Computed values

Calculations on B-phase vanadium dioxide (VO2) with r2SCAN, harmonic yield a vib. entropy (298 K, r2SCAN) of 50.4 J/(mol K), a frequency of the top phonon branch at Γ at the r2SCAN level, ignoring LO-TO splitting of 869 cm⁻¹, a frequency of the most unstable phonon mode from r2SCAN (negative, or 0 if all modes are stable) of 0 cm⁻¹, a r2SCAN frequency of the lowest optical mode at Γ (negative values denote imaginary frequencies) of 131 cm⁻¹, a mean phonon wavenumber at the r²SCAN level of 376 cm⁻¹ and a r2SCAN zero-point vibrational energy of 70.0 meV per atom. Experimentally, V2O4 (lenoblite) has a standard entropy of 102.93 J/(mol K) (298 K). Experimentally, VO2 (low-temperature phase, P21/c) has a highest zone-centre phonon of 710 cm⁻¹ (infrared-active, E perpendicular to a_m, infrared spectroscopy). Calculations on AgZn2InTe4 (space group I-42m, no. 121) with r2SCAN, harmonic yield a vib. entropy (298 K, r2SCAN) of 354.4 J/(mol K), a frequency of the top phonon branch at Γ at the r2SCAN level, ignoring LO-TO splitting of 176 cm⁻¹, a frequency of the most unstable phonon mode from r2SCAN (negative, or 0 if all modes are stable) of 0 cm⁻¹, a r2SCAN frequency of the lowest optical mode at Γ (negative values denote imaginary frequencies) of 42 cm⁻¹, a mean phonon wavenumber at the r²SCAN level of 112 cm⁻¹ and a r2SCAN zero-point vibrational energy of 20.9 meV per atom. With r2SCAN, harmonic, we obtain for CaO (calcium oxide) a vib. entropy (298 K, r2SCAN) of 39.6 J/(mol K), a frequency of the top phonon branch at Γ at the r2SCAN level, ignoring LO-TO splitting of 284 cm⁻¹, a frequency of the most unstable phonon mode from r2SCAN (negative, or 0 if all modes are stable) of 0 cm⁻¹, a r2SCAN frequency of the lowest optical mode at Γ (negative values denote imaginary frequencies) of 284 cm⁻¹, a mean phonon wavenumber at the r²SCAN level of 295 cm⁻¹ and a r2SCAN zero-point vibrational energy of 54.9 meV per atom. Experiment gives CaO (Fm-3m) a standard entropy of 38.1 J/(mol K) (lime, 298.15 K) and a highest zone-centre phonon of 295 cm⁻¹ (infrared dielectric response). With r2SCAN, harmonic, we obtain for ilmenite magnesium titanate (MgTiO3) a vib. entropy (298 K, r2SCAN) of 74.0 J/(mol K), a frequency of the top phonon branch at Γ at the r2SCAN level, ignoring LO-TO splitting of 717 cm⁻¹, a frequency of the most unstable phonon mode from r2SCAN (negative, or 0 if all modes are stable) of 0 cm⁻¹, a r2SCAN frequency of the lowest optical mode at Γ (negative values denote imaginary frequencies) of 227 cm⁻¹, a mean phonon wavenumber at the r²SCAN level of 404 cm⁻¹ and a r2SCAN zero-point vibrational energy of 75.1 meV per atom. When it is measured, the standard entropy is 74.52 J/(mol K) (298 K) and the highest zone-centre phonon is 714 cm⁻¹ (powder, 293 K, Raman spectroscopy). Calculations on Ni7PdGe8 (space group P-1, no. 2) with r2SCAN, harmonic yield a vib. entropy (298 K, r2SCAN) of 501 J/(mol K), a frequency of the top phonon branch at Γ at the r2SCAN level, ignoring LO-TO splitting of 278 cm⁻¹, a frequency of the most unstable phonon mode from r2SCAN (negative, or 0 if all modes are stable) of 0 cm⁻¹, a r2SCAN frequency of the lowest optical mode at Γ (negative values denote imaginary frequencies) of 83 cm⁻¹, a mean phonon wavenumber at the r²SCAN level of 178 cm⁻¹ and a r2SCAN zero-point vibrational energy of 33.1 meV per atom. Calculations on Sr6ZrO8 (space group Fm-3m, no. 225) with r2SCAN, harmonic yield a vib. entropy (298 K, r2SCAN) of 375 J/(mol K), a frequency of the top phonon branch at Γ at the r2SCAN level, ignoring LO-TO splitting of 571 cm⁻¹, a frequency of the most unstable phonon mode from r2SCAN (negative, or 0 if all modes are stable) of 0 cm⁻¹, a r2SCAN frequency of the lowest optical mode at Γ (negative values denote imaginary frequencies) of 70 cm⁻¹, a mean phonon wavenumber at the r²SCAN level of 257 cm⁻¹ and a r2SCAN zero-point vibrational energy of 47.9 meV per atom. Calculations on Tl2Cr3Te6 (space group C2/m, no. 12) with r2SCAN, harmonic yield a vib. entropy (298 K, r2SCAN) of 502 J/(mol K), a frequency of the top phonon branch at Γ at the r2SCAN level, ignoring LO-TO splitting of 223 cm⁻¹, a frequency of the most unstable phonon mode from r2SCAN (negative, or 0 if all modes are stable) of 0 cm⁻¹, a r2SCAN frequency of the lowest optical mode at Γ (negative values denote imaginary frequencies) of 35 cm⁻¹, a mean phonon wavenumber at the r²SCAN level of 112 cm⁻¹ and a r2SCAN zero-point vibrational energy of 20.9 meV per atom. With r2SCAN, harmonic, we obtain for stannite copper cadmium tin sulfide (Cu2CdSnS4) a vib. entropy (298 K, r2SCAN) of 270.4 J/(mol K), a frequency of the top phonon branch at Γ at the r2SCAN level, ignoring LO-TO splitting of 346 cm⁻¹, a frequency of the most unstable phonon mode from r2SCAN (negative, or 0 if all modes are stable) of 0 cm⁻¹, a r2SCAN frequency of the lowest optical mode at Γ (negative values denote imaginary frequencies) of 61 cm⁻¹, a mean phonon wavenumber at the r²SCAN level of 186 cm⁻¹ and a r2SCAN zero-point vibrational energy of 34.5 meV per atom. With r2SCAN, harmonic, we obtain for ErNiSi3 (space group Cmmm) a vib. entropy (298 K, r2SCAN) of 128.5 J/(mol K), a frequency of the top phonon branch at Γ at the r2SCAN level, ignoring LO-TO splitting of 483 cm⁻¹, a frequency of the most unstable phonon mode from r2SCAN (negative, or 0 if all modes are stable) of 0 cm⁻¹, a r2SCAN frequency of the lowest optical mode at Γ (negative values denote imaginary frequencies) of 80 cm⁻¹, a mean phonon wavenumber at the r²SCAN level of 247 cm⁻¹ and a r2SCAN zero-point vibrational energy of 45.9 meV per atom. With r2SCAN, harmonic, we obtain for CaAl2O4 (monocalcium aluminate) (space group P21/m, no. 11) a vib. entropy (298 K, r2SCAN) of 89.6 J/(mol K), a frequency of the top phonon branch at Γ at the r2SCAN level, ignoring LO-TO splitting of 756 cm⁻¹, a frequency of the most unstable phonon mode from r2SCAN (negative, or 0 if all modes are stable) of 0 cm⁻¹, a r2SCAN frequency of the lowest optical mode at Γ (negative values denote imaginary frequencies) of 157 cm⁻¹, a mean phonon wavenumber at the r²SCAN level of 444 cm⁻¹ and a r2SCAN zero-point vibrational energy of 82.7 meV per atom. Measurements on CaAl2O4 (P21/c) find a standard entropy of 114.2 J/(mol K) (298.15 K). Calculations on BaCu3O4 (space group Cmmm, no. 65) with harmonic phonons (r2SCAN, with PBEsol+U's Born charges) yield a vib. entropy (298 K, r2SCAN) of 200.8 J/(mol K), a harmonic heat capacity CV at 298 K (r2SCAN) of 165.6 J/(mol K), a frequency of the top phonon branch at Γ at the r2SCAN level, ignoring LO-TO splitting of 593 cm⁻¹, a frequency of the most unstable phonon mode from r2SCAN (negative, or 0 if all modes are stable) of 0 cm⁻¹, a r2SCAN frequency of the lowest optical mode at Γ (negative values denote imaginary frequencies) of 111 cm⁻¹ and a mean phonon wavenumber at the r²SCAN level of 284 cm⁻¹. Calculations on Fe2Co3Ga (space group P-3m1, no. 164) with r2SCAN, harmonic yield a vib. entropy (298 K, r2SCAN) of 151.8 J/(mol K), a frequency of the top phonon branch at Γ at the r2SCAN level, ignoring LO-TO splitting of 289 cm⁻¹, a frequency of the most unstable phonon mode from r2SCAN (negative, or 0 if all modes are stable) of 0 cm⁻¹, a r2SCAN frequency of the lowest optical mode at Γ (negative values denote imaginary frequencies) of 110 cm⁻¹, a mean phonon wavenumber at the r²SCAN level of 224 cm⁻¹ and a r2SCAN zero-point vibrational energy of 41.6 meV per atom. With r2SCAN, harmonic, we obtain for CaAg2O4 (space group I41/a, no. 88) a vib. entropy (298 K, r2SCAN) of 143.5 J/(mol K), a frequency of the top phonon branch at Γ at the r2SCAN level, ignoring LO-TO splitting of 609 cm⁻¹, a frequency of the most unstable phonon mode from r2SCAN (negative, or 0 if all modes are stable) of 0 cm⁻¹, a r2SCAN frequency of the lowest optical mode at Γ (negative values denote imaginary frequencies) of 131 cm⁻¹, a mean phonon wavenumber at the r²SCAN level of 332 cm⁻¹ and a r2SCAN zero-point vibrational energy of 61.7 meV per atom. Calculations on Na6AgF12 (space group P-1) with r2SCAN, harmonic yield a vib. entropy (298 K, r2SCAN) of 545 J/(mol K), a frequency of the most unstable phonon mode from r2SCAN (negative, or 0 if all modes are stable) of 0 cm⁻¹, a mean phonon wavenumber at the r²SCAN level of 221 cm⁻¹, a r2SCAN zero-point vibrational energy of 41.2 meV per atom, a maximum phonon energy ħω_max (r²SCAN) of 613 cm⁻¹ and a band-edge frequency ratio f_upper/f_lower of the first phononic bandgap calculated with r2SCAN (1 if no gap exists) of 1.04. Calculations on MgZn7Se8 (space group F-43m) with r2SCAN, harmonic yield a vib. entropy (298 K, r2SCAN) of 571 J/(mol K), a frequency of the top phonon branch at Γ at the r2SCAN level, ignoring LO-TO splitting of 311 cm⁻¹, a frequency of the most unstable phonon mode from r2SCAN (negative, or 0 if all modes are stable) of 0 cm⁻¹, a r2SCAN frequency of the lowest optical mode at Γ (negative values denote imaginary frequencies) of 54 cm⁻¹, a mean phonon wavenumber at the r²SCAN level of 159 cm⁻¹ and a r2SCAN zero-point vibrational energy of 29.5 meV per atom. Calculations on Mn3Co3Ga2 (space group Pmmm, no. 47) with r2SCAN, harmonic yield a vib. entropy (298 K, r2SCAN) of 234.4 J/(mol K), a frequency of the top phonon branch at Γ at the r2SCAN level, ignoring LO-TO splitting of 282 cm⁻¹, a frequency of the most unstable phonon mode from r2SCAN (negative, or 0 if all modes are stable) of 0 cm⁻¹, a r2SCAN frequency of the lowest optical mode at Γ (negative values denote imaginary frequencies) of 126 cm⁻¹, a mean phonon wavenumber at the r²SCAN level of 191 cm⁻¹ and a r2SCAN zero-point vibrational energy of 35.5 meV per atom. Calculations on Pd8Te (space group I4/mmm) with r2SCAN, harmonic yield a vib. entropy (298 K, r2SCAN) of 355.5 J/(mol K), a frequency of the top phonon branch at Γ at the r2SCAN level, ignoring LO-TO splitting of 184 cm⁻¹, a frequency of the most unstable phonon mode from r2SCAN (negative, or 0 if all modes are stable) of 0 cm⁻¹, a r2SCAN frequency of the lowest optical mode at Γ (negative values denote imaginary frequencies) of 63 cm⁻¹, a mean phonon wavenumber at the r²SCAN level of 128 cm⁻¹ and a r2SCAN zero-point vibrational energy of 23.7 meV per atom. Calculations on V8O (space group P42/mnm, no. 136) with r2SCAN, harmonic yield a vib. entropy (298 K, r2SCAN) of 204.3 J/(mol K), a frequency of the top phonon branch at Γ at the r2SCAN level, ignoring LO-TO splitting of 685 cm⁻¹, a frequency of the most unstable phonon mode from r2SCAN (negative, or 0 if all modes are stable) of 0 cm⁻¹, a r2SCAN frequency of the lowest optical mode at Γ (negative values denote imaginary frequencies) of 115 cm⁻¹, a mean phonon wavenumber at the r²SCAN level of 265 cm⁻¹ and a r2SCAN zero-point vibrational energy of 49.2 meV per atom. Calculations on Cu3Sn (space group P63/mmc, no. 194) with r2SCAN, harmonic yield a vib. entropy (298 K, r2SCAN) of 153.6 J/(mol K), a frequency of the top phonon branch at Γ at the r2SCAN level, ignoring LO-TO splitting of 221 cm⁻¹, a frequency of the most unstable phonon mode from r2SCAN (negative, or 0 if all modes are stable) of 0 cm⁻¹, a r2SCAN frequency of the lowest optical mode at Γ (negative values denote imaginary frequencies) of 87 cm⁻¹, a mean phonon wavenumber at the r²SCAN level of 133 cm⁻¹ and a r2SCAN zero-point vibrational energy of 24.6 meV per atom. With r2SCAN, harmonic, we obtain for Ti6RhGa5 (space group Immm) a vib. entropy (298 K, r2SCAN) of 361 J/(mol K), a frequency of the top phonon branch at Γ at the r2SCAN level, ignoring LO-TO splitting of 284 cm⁻¹, a frequency of the most unstable phonon mode from r2SCAN (negative, or 0 if all modes are stable) of 0 cm⁻¹, a r2SCAN frequency of the lowest optical mode at Γ (negative values denote imaginary frequencies) of 104 cm⁻¹, a mean phonon wavenumber at the r²SCAN level of 186 cm⁻¹ and a r2SCAN zero-point vibrational energy of 34.6 meV per atom. Calculations on Zr6Co2N (space group P21/c) with r2SCAN, harmonic yield a vib. entropy (298 K, r2SCAN) of 281.7 J/(mol K), a frequency of the top phonon branch at Γ at the r2SCAN level, ignoring LO-TO splitting of 499 cm⁻¹, a frequency of the most unstable phonon mode from r2SCAN (negative, or 0 if all modes are stable) of 0 cm⁻¹, a r2SCAN frequency of the lowest optical mode at Γ (negative values denote imaginary frequencies) of 82 cm⁻¹, a mean phonon wavenumber at the r²SCAN level of 190 cm⁻¹ and a r2SCAN zero-point vibrational energy of 35.4 meV per atom. Calculations on Ti2Fe2Ir2ZnSi (space group P-4m2, no. 115) with r2SCAN, harmonic yield a vib. entropy (298 K, r2SCAN) of 206.4 J/(mol K), a frequency of the top phonon branch at Γ at the r2SCAN level, ignoring LO-TO splitting of 399 cm⁻¹, a frequency of the most unstable phonon mode from r2SCAN (negative, or 0 if all modes are stable) of 0 cm⁻¹, a r2SCAN frequency of the lowest optical mode at Γ (negative values denote imaginary frequencies) of 120 cm⁻¹, a mean phonon wavenumber at the r²SCAN level of 227 cm⁻¹ and a r2SCAN zero-point vibrational energy of 42.3 meV per atom. Calculations on HfMoN (space group P4/nmm) with r2SCAN, harmonic yield a vib. entropy (298 K, r2SCAN) of 70.2 J/(mol K), a frequency of the top phonon branch at Γ at the r2SCAN level, ignoring LO-TO splitting of 580 cm⁻¹, a frequency of the most unstable phonon mode from r2SCAN (negative, or 0 if all modes are stable) of 0 cm⁻¹, a r2SCAN frequency of the lowest optical mode at Γ (negative values denote imaginary frequencies) of 121 cm⁻¹, a mean phonon wavenumber at the r²SCAN level of 290 cm⁻¹ and a r2SCAN zero-point vibrational energy of 53.9 meV per atom. Calculations on NiPdSi2 (space group Pmc21, no. 26) with r2SCAN, harmonic yield a vib. entropy (298 K, r2SCAN) of 104.0 J/(mol K), a frequency of the top phonon branch at Γ at the r2SCAN level, ignoring LO-TO splitting of 397 cm⁻¹, a frequency of the most unstable phonon mode from r2SCAN (negative, or 0 if all modes are stable) of 0 cm⁻¹, a r2SCAN frequency of the lowest optical mode at Γ (negative values denote imaginary frequencies) of 116 cm⁻¹, a mean phonon wavenumber at the r²SCAN level of 233 cm⁻¹ and a r2SCAN zero-point vibrational energy of 43.3 meV per atom. Calculations on LiEr4Ge4 (space group Pnma, no. 62) with r2SCAN, harmonic yield a vib. entropy (298 K, r2SCAN) of 333.0 J/(mol K), a frequency of the top phonon branch at Γ at the r2SCAN level, ignoring LO-TO splitting of 370 cm⁻¹, a frequency of the most unstable phonon mode from r2SCAN (negative, or 0 if all modes are stable) of 0 cm⁻¹, a r2SCAN frequency of the lowest optical mode at Γ (negative values denote imaginary frequencies) of 51 cm⁻¹, a mean phonon wavenumber at the r²SCAN level of 147 cm⁻¹ and a r2SCAN zero-point vibrational energy of 27.4 meV per atom. With r2SCAN, harmonic, we obtain for Hf2ZrGe2 (space group P4/mbm, no. 127) a vib. entropy (298 K, r2SCAN) of 170.5 J/(mol K), a frequency of the top phonon branch at Γ at the r2SCAN level, ignoring LO-TO splitting of 239 cm⁻¹, a frequency of the most unstable phonon mode from r2SCAN (negative, or 0 if all modes are stable) of 0 cm⁻¹, a r2SCAN frequency of the lowest optical mode at Γ (negative values denote imaginary frequencies) of 97 cm⁻¹, a mean phonon wavenumber at the r²SCAN level of 158 cm⁻¹ and a r2SCAN zero-point vibrational energy of 29.3 meV per atom. Calculations on La2Ir3Ge5 (space group Ibam, no. 72) with r2SCAN, harmonic yield a vib. entropy (298 K, r2SCAN) of 366 J/(mol K), a frequency of the top phonon branch at Γ at the r2SCAN level, ignoring LO-TO splitting of 265 cm⁻¹, a frequency of the most unstable phonon mode from r2SCAN (negative, or 0 if all modes are stable) of 0 cm⁻¹, a r2SCAN frequency of the lowest optical mode at Γ (negative values denote imaginary frequencies) of 67 cm⁻¹, a mean phonon wavenumber at the r²SCAN level of 145 cm⁻¹ and a r2SCAN zero-point vibrational energy of 27.1 meV per atom. Calculations on Mo2CoBe3 (space group P63/mmc, no. 194) with r2SCAN, harmonic yield a vib. entropy (298 K, r2SCAN) of 106.2 J/(mol K), a frequency of the top phonon branch at Γ at the r2SCAN level, ignoring LO-TO splitting of 646 cm⁻¹, a frequency of the most unstable phonon mode from r2SCAN (negative, or 0 if all modes are stable) of 0 cm⁻¹, a r2SCAN frequency of the lowest optical mode at Γ (negative values denote imaginary frequencies) of 153 cm⁻¹, a mean phonon wavenumber at the r²SCAN level of 355 cm⁻¹ and a r2SCAN zero-point vibrational energy of 66.1 meV per atom. Calculations on Sc4Zn3In (space group R-3m, no. 166) with r2SCAN, harmonic yield a vib. entropy (298 K, r2SCAN) of 286.4 J/(mol K), a frequency of the top phonon branch at Γ at the r2SCAN level, ignoring LO-TO splitting of 223 cm⁻¹, a frequency of the most unstable phonon mode from r2SCAN (negative, or 0 if all modes are stable) of 0 cm⁻¹, a r2SCAN frequency of the lowest optical mode at Γ (negative values denote imaginary frequencies) of 90 cm⁻¹, a mean phonon wavenumber at the r²SCAN level of 152 cm⁻¹ and a r2SCAN zero-point vibrational energy of 28.2 meV per atom. With r2SCAN, harmonic, we obtain for NiPdSi (space group P-62m, no. 189) a vib. entropy (298 K, r2SCAN) of 84.3 J/(mol K), a frequency of the top phonon branch at Γ at the r2SCAN level, ignoring LO-TO splitting of 395 cm⁻¹, a frequency of the most unstable phonon mode from r2SCAN (negative, or 0 if all modes are stable) of 0 cm⁻¹, a r2SCAN frequency of the lowest optical mode at Γ (negative values denote imaginary frequencies) of 94 cm⁻¹, a mean phonon wavenumber at the r²SCAN level of 219 cm⁻¹ and a r2SCAN zero-point vibrational energy of 40.7 meV per atom. Calculations on cubic yttrium oxide (Y2O3) (space group Ia-3, no. 206) with r2SCAN, harmonic yield a vib. entropy (298 K, r2SCAN) of 98.5 J/(mol K), a frequency of the top phonon branch at Γ at the r2SCAN level, ignoring LO-TO splitting of 592 cm⁻¹, a frequency of the most unstable phonon mode from r2SCAN (negative, or 0 if all modes are stable) of 0 cm⁻¹, a r2SCAN frequency of the lowest optical mode at Γ (negative values denote imaginary frequencies) of 111 cm⁻¹, a mean phonon wavenumber at the r²SCAN level of 321 cm⁻¹ and a r2SCAN zero-point vibrational energy of 59.6 meV per atom. Experiment gives it a standard entropy of 99.08 J/(mol K) (298 K) and a highest zone-centre phonon of 592 cm⁻¹ (powder, Raman). With r2SCAN, harmonic, we obtain for α-Zr5Si4 a vib. entropy (298 K, r2SCAN) of 231.3 J/(mol K), a frequency of the top phonon branch at Γ at the r2SCAN level, ignoring LO-TO splitting of 401 cm⁻¹, a frequency of the most unstable phonon mode from r2SCAN (negative, or 0 if all modes are stable) of 0 cm⁻¹, a r2SCAN frequency of the lowest optical mode at Γ (negative values denote imaginary frequencies) of 85 cm⁻¹, a mean phonon wavenumber at the r²SCAN level of 232 cm⁻¹ and a r2SCAN zero-point vibrational energy of 43.2 meV per atom.